Simulation summary

When RbY(SeO₄)₂ (P3̄m1) is calculated with r2SCAN shifted to the HSE06 gap, the refractive index at 589 nm (across c) is 1.60 and the refractive index at 589 nm (along c) is 1.63.
When C12H12ClN3O5 (P-1) is calculated with r2SCAN+rVV10 shifted to the HSE06 gap, the refractive index at 589 nm (at 20° from c) is 1.51, the refractive index at 589 nm (at 40° from a) is 1.87 and the refractive index at 589 nm (at 42° from b) is 2.66.
When Gd₂Te₄SO₁₄ (P1̄) is calculated with r2SCAN shifted to the HSE06 gap, the refractive index at 589 nm (at 17° from b) is 1.95, the refractive index at 589 nm (at 41° from c) is 2.02 and the refractive index at 589 nm (at 20° from a) is 2.07.
When lutetium bismuth oxide (LuBi₃O₆) (R3̄) is calculated with r2SCAN shifted to the HSE06 gap, the refractive index at 589 nm (across c) is 2.39 and the refractive index at 589 nm (along c) is 2.30.
When Be2(BO3)(OH)(H2O) (berborite) is measured, the refractive index is 1.58 (at 589 nm, in the basal plane). When Be2BH3O5 (P3c1) is measured, the refractive index is 1.4884 (at 589 nm, along c). We ran r2SCAN+rVV10 shifted to the HSE06 gap on Be2(BO3)(OH)·H2O (P1) and found that its refractive index at 589 nm (along c) is 1.49, its refractive index at 589 nm (perpendicular to the ac plane) is 1.56 and its refractive index at 589 nm (along a) is 1.58.
We ran r2SCAN+U shifted to the HSE06 gap on Cr3Sb(PO4)6 (P1) and found that its refractive index at 589 nm (at 31° from b) is 1.34, its refractive index at 589 nm (at 24° from a) is 1.67 and its refractive index at 589 nm (at 23° from c) is 2.15.
We ran r2SCAN+rVV10 shifted to the HSE06 gap on Zn(NO₃)₂ (R3) and found that its refractive index at 589 nm (across c) is 1.92 and its refractive index at 589 nm (along c) is 1.50.
We ran r2SCAN+rVV10 shifted to the HSE06 gap on cesium tantalum sulfide (CsTaS₃) (Pnma) and found that its refractive index at 589 nm (along a) is 2.92, its refractive index at 589 nm (along b) is 2.54 and its refractive index at 589 nm (along c) is 2.51.
When cesium thallium protactinium chloride (CsTlPaCl₆) (P3̄1c) is calculated with r2SCAN+rVV10 shifted to the HSE06 gap, the refractive index at 589 nm (across c) is 1.76 and the refractive index at 589 nm (along c) is 1.71.
We ran r2SCAN+rVV10 shifted to the HSE06 gap on C₉H₁₀ (P2₁/c) and found that its refractive index at 589 nm (along b) is 1.67, its refractive index at 589 nm (at 33° from a) is 1.80 and its refractive index at 589 nm (at 50° from c) is 2.09.
When CsNaMoO₄·2H₂O (P2₁2₁2₁) is calculated with r2SCAN shifted to the HSE06 gap, the refractive index at 589 nm (along a) is 1.67, the refractive index at 589 nm (along b) is 1.69 and the refractive index at 589 nm (along c) is 1.69.
When sodium yttrium scandium sulfide (Na₃YSc₂S₆) (C2/m) is calculated with r2SCAN shifted to the HSE06 gap, the refractive index at 589 nm (perpendicular to the ab plane) is 2.29, the refractive index at 589 nm (along b) is 2.47 and the refractive index at 589 nm (along a) is 2.47.
When SrFe₂OS₂ (Pmmn) is calculated with r2SCAN shifted to the HSE06 gap, the refractive index at 589 nm (along a) is 2.90, the refractive index at 589 nm (along b) is 2.51 and the refractive index at 589 nm (along c) is 2.72.
We ran r2SCAN+rVV10 shifted to the HSE06 gap on Rb₂HfI₂Cl₄ (I4/mmm) and found that its refractive index at 589 nm (across c) is 1.88 and its refractive index at 589 nm (along c) is 1.98.
We ran r2SCAN shifted to the HSE06 gap on PdAu2F8 (P21/c) and found that its refractive index at 589 nm (at 3° from a) is 1.65, its refractive index at 589 nm (nearly perpendicular to the ab plane) is 2.02 and its refractive index at 589 nm (along b) is 2.03.
When potassium thallium protactinium bromide (KTlPaBr₆) (P3̄1c) is calculated with r2SCAN+rVV10 shifted to the HSE06 gap, the refractive index at 589 nm (across c) is 1.79 and the refractive index at 589 nm (along c) is 1.77.
When cesium chloride (CsCl₅) (C2/m) is calculated with r2SCAN+rVV10 shifted to the HSE06 gap, the refractive index at 589 nm (along b) is 1.59, the refractive index at 589 nm (at 16° from c) is 2.14 and the refractive index at 589 nm (at 52° from a) is 2.55.
We ran r2SCAN+rVV10 shifted to the HSE06 gap on barium yttrium gallium sulfide (BaYGaS₄) (P2₁/m) and found that its refractive index at 589 nm (along b) is 2.39, its refractive index at 589 nm (at 51° from a) is 2.41 and its refractive index at 589 nm (at 33° from c) is 2.47.
When C12H9Ag3As2N2O12 (P-1) is calculated with r2SCAN+rVV10 shifted to the HSE06 gap, the refractive index at 589 nm (nearly perpendicular to the bc plane) is 1.71, the refractive index at 589 nm (at 34° from c) is 2.07 and the refractive index at 589 nm (at 23° from b) is 2.15.
When InGeAsS (P3m1) is calculated with r2SCAN+rVV10 shifted to the HSE06 gap, the refractive index at 589 nm (across c) is 3.82 and the refractive index at 589 nm (along c) is 3.96.
We ran r2SCAN+rVV10 shifted to the HSE06 gap on potassium thallium silver chloride (KTlAg₂Cl₆) (R3) and found that its refractive index at 589 nm (across c) is 2.15 and its refractive index at 589 nm (along c) is 2.14.
When lithium magnesium bromide (Li₂MgBr₄) (Cmmm) is calculated with r2SCAN shifted to the HSE06 gap, the refractive index at 589 nm (along a) is 1.84, the refractive index at 589 nm (along b) is 1.84 and the refractive index at 589 nm (along c) is 1.85.
We ran r2SCAN shifted to the HSE06 gap on CeAlH6 (R-3m) and found that its refractive index at 589 nm (across c) is 2.17 and its refractive index at 589 nm (along c) is 2.20.
When NaBa4CuO4(CO3)2 (I-42m) is calculated with r2SCAN shifted to the HSE06 gap, the refractive index at 589 nm (across c) is 1.92 and the refractive index at 589 nm (along c) is 1.82.
We ran r2SCAN shifted to the HSE06 gap on FrPtAtO₆ (P312) and found that its refractive index at 589 nm (across c) is 3.35 and its refractive index at 589 nm (along c) is 2.06.
We ran r2SCAN shifted to the HSE06 gap on thulium sulfide (Tm₁₀S₁₉) (P4₂/n) and found that its refractive index at 589 nm (across c) is 3.48 and its refractive index at 589 nm (along c) is 2.83.
When Ca9Y3Co4O24 (P1) is calculated with r2SCAN+U shifted to the HSE06 gap, the refractive index at 589 nm (at 17° from c) is 2.71, the refractive index at 589 nm (at 17° from a) is 3.12 and the refractive index at 589 nm (at 21° from b) is 3.51.
We ran r2SCAN+rVV10 shifted to the HSE06 gap on CsAlP2Se4S3 (C2) and found that its refractive index at 589 nm (at 21° from c) is 2.30, its refractive index at 589 nm (along b) is 2.49 and its refractive index at 589 nm (at 13° from a) is 2.54.
When Ra2AgF6 (Cmce) is calculated with r2SCAN shifted to the HSE06 gap, the refractive index at 589 nm (along a) is 1.71, the refractive index at 589 nm (along b) is 1.80 and the refractive index at 589 nm (along c) is 1.86.
When BaCa4Te5 (C2/m) is calculated with r2SCAN+rVV10 shifted to the HSE06 gap, the refractive index at 589 nm (along b) is 2.61, the refractive index at 589 nm (at 54° from a) is 2.61 and the refractive index at 589 nm (at 24° from c) is 2.62.
We ran r2SCAN shifted to the HSE06 gap on rubidium thallium tin oxide (Rb₃Tl₃SnO₈) (R3̄m) and found that its refractive index at 589 nm (across c) is 2.14 and its refractive index at 589 nm (along c) is 1.98.
We ran r2SCAN+rVV10 shifted to the HSE06 gap on Rb₂SiTe₂S (P1̄) and found that its refractive index at 589 nm (at 7° from a) is 2.01, its refractive index at 589 nm (at 25° from c) is 2.20 and its refractive index at 589 nm (at 35° from b) is 2.35.